DFT results

According to r²SCAN + SOC, Ti3NbMn2 (space group P4/mmm, tetragonal) has a magnetic anisotropy constant of -0.11 MJ/m³, a magnetic anisotropy energy of -0.030 meV per magnetic atom and a spin magnetisation of 0.11 T.

At the r2SCAN level, a (10-10) slab of PdPt3Cu2 (space group P-3m1, trigonal) (PtCu-terminated, with PdPt beneath) shows a moment within spheres of topmost atoms (Pd) of 0.17 μB.

At the r2SCAN level, Ag4As2O5 (space group Pnna, orthorhombic) shows a volume of 15.7 Å³ per atom.

In experiments on ZnGa2GeN4 (alloy, P63mc), the band gap is 3.02 eV. At the r²SCAN+rVV10 level, ZnGa2GeN4 (space group Pmn21, orthorhombic) shows a calculated band gap of 2.33 eV.

At the HSE06 level, Mg2ZnSe2Te (space group Cmc21, orthorhombic) shows a formation energy of -1.11 eV per atom.

At the r2SCAN level, Y4Ag3Sn (space group I4/mmm, tetragonal) shows a volume of 24.6 Å³ per atom.

At the r²SCAN+U+rVV10 level, Sr3VBr8 (space group C222, orthorhombic) shows an electron density of states mass of 3.1 m_e, an effective density of conduction states at 300 K of 1.4e+20 per cm³, a distance to the next conduction band of its spin of 0.09 eV, a distance to the conduction bottom of the other spin of 0.46 eV, a hole mass of 17 m_e and a hole density of states mass of 8.7 m_e.

According to r²SCAN+U+rVV10, UVCl6 (space group C2/m, monoclinic) has a calculated least direct gap of 0.93 eV and a calculated band gap with spin-orbit coupling of 0.82 eV.